isotropic Eliashberg theory in PBEsol predicts that Lu$_{2}$Mg$_{2}$Ru (I4/mmm) has an isotropic Eliashberg T$_{c}$ of 0.0 K.

isotropic Eliashberg theory in PBEsol predicts that CaPtSi$_{3}$ (I4mm) has an isotropic Eliashberg T$_{c}$ of 0.9 K. Measurements on it find a superconducting temperature of 2.3 K (from the heat capacity's onset, on a polycrystal with impurity phases).

isotropic Eliashberg theory in PBEsol gives hafnium nitride (P6$_{3}$/mmc) an isotropic Eliashberg T$_{c}$ of 0.2 K. Experiment gives HfN (B1, Fm-3m) a superconducting temperature of 8.83 K.

isotropic Eliashberg theory in r²SCAN gives YPdSi$_{3}$ (I4mm) an isotropic Eliashberg T$_{c}$ of 7.0 K.

isotropic Eliashberg theory in PBEsol predicts that ScMg6 (R-3m) has an isotropic Eliashberg T$_{c}$ of 0.0 K.

isotropic Eliashberg theory in PBEsol predicts that La$_{7}$Lu (Fm$\bar{3}$m) has an isotropic Eliashberg T$_{c}$ of 7.8 K.

isotropic Eliashberg theory in PBEsol predicts that CaPd$_{2}$P$_{2}$ (I4/mmm) has an isotropic Eliashberg T$_{c}$ of 0.4 K. As measured, it has a superconducting temperature of 1 K (ThCr2Si2 type).

isotropic Eliashberg theory in PBEsol gives 1T-palladium diselenide an isotropic Eliashberg T$_{c}$ of 0.3 K.

isotropic Eliashberg theory in PBEsol predicts that LiCu$_{2}$P$_{2}$ (I4/mmm) has an isotropic Eliashberg T$_{c}$ of 0.0 K.

isotropic Eliashberg theory in PBEsol predicts that SrSnP (P4/nmm) has an isotropic Eliashberg T$_{c}$ of 0.5 K. Measurements on SrSnP (P4/nmm) find a superconducting temperature of 2.3 K (by heat capacity, on a single crystal).

isotropic Eliashberg theory in PBEsol predicts that ZrAl (P4/mmm) has an isotropic Eliashberg T$_{c}$ of 1.5 K.

isotropic Eliashberg theory in PBEsol gives ordered BaAlGe$_{0.5}$Si$_{0.5}$ (Pmm2) an isotropic Eliashberg T$_{c}$ of 6.8 K.

isotropic Eliashberg theory in PBEsol predicts that RaAc$_{3}$ (Pm$\bar{3}$m) has an isotropic Eliashberg T$_{c}$ of 5.0 K.

isotropic Eliashberg theory in PBEsol predicts that PtCuBe$_{2}$ (Fm$\bar{3}$m) has an isotropic Eliashberg T$_{c}$ of 1.1 K.

isotropic Eliashberg theory in PBEsol gives RaAcIrPt (P3m1) an isotropic Eliashberg T$_{c}$ of 0.0 K.

isotropic Eliashberg theory in PBEsol predicts that Ti$_{3}$Re$_{3}$BeSi$_{2}$ (P$\bar{6}$2m) has an isotropic Eliashberg T$_{c}$ of 1.2 K.

isotropic Eliashberg theory in PBEsol gives ReAl (P4/nmm) an isotropic Eliashberg T$_{c}$ of 0.0 K.

isotropic Eliashberg theory in PBEsol gives MoRe (Pm$\bar{3}$m) an isotropic Eliashberg T$_{c}$ of 18.5 K. In experiments on MoRe (D8b, P42/mnm), the superconducting temperature is 7.8 K.

isotropic Eliashberg theory in PBEsol gives ordered LiMg$_{0.5}$Zn$_{0.5}$ (F$\bar{4}$3m) an isotropic Eliashberg T$_{c}$ of 0.4 K.

isotropic Eliashberg theory in PBEsol predicts that CaIr$_{2}$SiP (I4mm) has an isotropic Eliashberg T$_{c}$ of 0.0 K.

isotropic Eliashberg theory in PBEsol gives NaGa$_{2}$ (Imma) an isotropic Eliashberg T$_{c}$ of 4.2 K.

isotropic Eliashberg theory in r²SCAN predicts that ordered Sr$_{0.5}$Ca$_{0.5}$Rh$_{2}$ (F$\bar{4}$3m) has an isotropic Eliashberg T$_{c}$ of 17.5 K.

isotropic Eliashberg theory in PBEsol gives LaCoIn5 (P4/mmm) an isotropic Eliashberg T$_{c}$ of 0.0 K.

isotropic Eliashberg theory in PBEsol gives SrRh$_{6}$As$_{4}$ (P$\bar{6}$m2) an isotropic Eliashberg T$_{c}$ of 0.3 K.